First-principles data

film of tetragonal Sr3Ti2O7(001) on tetragonal Cu2HgGeS4(001) | r2SCAN+rVV10 | work of separation W_sep 0.818 J m⁻² | shortest nearest-neighbor distance across the interface 1.93 Å | interfacial dipole energy -1.91 eV
Mo1 Nb1 S8 Ta2 in Pmm2 | r2SCAN+rVV10 | net magnetization 0.00 μ_B/atom
Cr1 Gd2 Mg1 O6 in P-1 | r2SCAN+U | mean Gd Bader volume 14.3 Å³ | mean Mg Bader volume 4.3 Å³ | mean Cr Bader volume 6.5 Å³ | mean O Bader volume 12.1 Å³
NbS2 (niobium disulfide) in P63/mmc, -2% [11-20] uniaxial strain | rVV10 | cell volume per atom 19.5 Å3/atom
Bi2Te3 (bismuth telluride) in R3m, sheet, 2 ML | HSE06+D3 | cleavage energy E_cl 0.24 J m⁻²
Ca3Ir(CN)3 in P63/m | r2SCAN | effective hole mass parallel to the ab plane 3.0 m_e | hole effective mass along [001] 3.6 m_e
Ag2UO4 in I4/mmm | TASK | harmonic mean of the directional hole effective masses 1.200 m_e
2H-silver cobalt oxide in P63/mmc, electrons | r2SCAN+U + SOC | S (600 K, doping 1e+18 cm⁻³) -692 uV/K | S (600 K, doping 1e+19 cm⁻³) -494 uV/K | S (600 K, doping 1e+20 cm⁻³) -298 uV/K | S (600 K, doping 1e+21 cm⁻³) -127 uV/K
F1 I2 Y1 in P63/mmc | vdW-DF | lowest optical-branch frequency at the BZ center (negative for an imaginary mode) 15.71 cm⁻¹
Li2MnF6 in P-3m1 | r2SCAN+U | cell volume per atom 10.1 Å3/atom [experiment: volume = 10.44 Å³/atom (diffraction)]
La6 O12 Os1 in R-3 | r2SCAN shifted to the HSE06 gap | n_o(589 nm) 2.20 | refractive index along the c axis at 589 nm 2.14
CaMnP2O7 (calcium manganese pyrophosphate) in P-1 | r2SCAN+U | 24 component of the elastic stiffness tensor in Voigt notation -5.1 GPa | 25 component of the elastic stiffness tensor in Voigt notation 3.8 GPa | 26 component of the elastic stiffness tensor in Voigt notation 20.3 GPa | 34 component of the elastic stiffness tensor in Voigt notation -3.1 GPa | 35 component of the elastic stiffness tensor in Voigt notation -10.0 GPa | 36 component of the elastic stiffness tensor in Voigt notation -1.0 GPa